DFT results

crystal, symmetry, system, method, cell volume per atom [A^3/atom], experiment
zinc-blende BN, -, -2.4% uniaxial strain along [110], PBEsol, 5.7, unstrained BN (F-43m): volume = 5.91 Å³/atom (diffraction)
NaNbWB6, R3m, -, r²SCAN, 9.0, -
Rb6CdBr8F32, P222, -, r2SCAN+rVV10, 18.2, -
Ga2O3, Cc, -, r²SCAN, 10.3, "Ga2O3 (C2/m): volume = 10.44 Å³/atom (273 K, diffraction)"
SrEuP2O6, P3m1, -, r²SCAN, 14.0, -
TiMo, Pm-3m, -, PBEsol, 15.3, -
CeNiF6, R-3, -, r2SCAN+U, 15.0, -
K2UO3(O2), Immm, -, r2SCAN+rVV10, 16.6, -
sphalerite-type CdSe, -, -, LDA, 27.7, CdSe (P63mc): volume = 28.05 Å³/atom (diffraction)
L10 PdZn, -, -, rVV10, 14.8, volume = 14.06 Å³/atom (diffraction)
cubic antiperovskite Ca3NSb, -, -3% biaxial strain in the (111) plane, r²SCAN, 21.9, unstrained Ca3NSb (Pm-3m): volume = 22.87 Å³/atom (diffraction)
zinc-blende BP, F-43m, at 20 GPa, GFN1-xTB (tight binding), 10.8, BP (F-43m) at ambient pressure: volume = 11.77 Å³/atom (diffraction)
PmCuSi, P-62m, -, r²SCAN, 19.3, -
Mg4Ni2U2O11, P4/mmm, -, r2SCAN+U, 12.4, -
TmAg4Al, Cmc21, -, r²SCAN, 18.4, -
AlB2N2P, I-4m2, -1.2% uniaxial strain along [100], PET-MAD-S 1.6 (machine-learned potential), 9.3, -
ordered Hf0.75Ti0.25H2, I4/mmm, -, PET-OMAD-S (machine-learned potential), 8.1, -
NaNbNF3, Cmc21, -, r2SCAN+rVV10, 13.3, -
TaIrAs, Pnma, -, r²SCAN, 15.6, -
cooperite (PtS), -, -2% biaxial strain in the (001) plane, AM05, 17.9, unstrained PtS (P42/mmc): volume = 18.36 Å³/atom (diffraction)
rutile SnO2, P42/mnm, -2% biaxial strain in the (001) plane, PBEsol+D3, 12.1, unstrained SnO2 (P42/mnm): volume = 11.91 Å³/atom (diffraction)
HfPtSi, F-43m, -, vdW-DF-C09, 18.5, HfPtSi (Pnma): volume = 15.91 Å³/atom (diffraction)
Ti4Fe5Sb4, P-43m, -, r²SCAN, 16.6, -
Hg2PO3F, P1, -, vdW-DF3-opt2, 17.9, "Hg2PO3F (Ibam): volume = 17.48 Å³/atom (298 K, diffraction)"